| Compound | Symmetry | Case | Functional | Result | experiment |
|---|---|---|---|---|---|
| Rb3AuC4 | R-3m | - | r2SCAN | magnetic moment 0.00 μB/atom | - |
| zinc-blende BP | F-43m | ε_[001] = +2.4%, uniaxial | PBE+D3(BJ) | average volume per atom 11.5 A^3/atom | unstrained BP (F-43m): volume = 11.68 Å³/atom (diffraction) |
| zinc-blende BeSe | F-43m | at 5 GPa | HSE06 | calculated lowest direct band-gap energy E_dir 6.007 eV | BeSe (zincblende, F-43m) at ambient pressure: smallest direct gap = 5.5 eV (direct gap at zone centre) |
| LaTeCl | P4/nmm | - | HSE06 | calculated VBM–CBM gap 1.17 eV | - |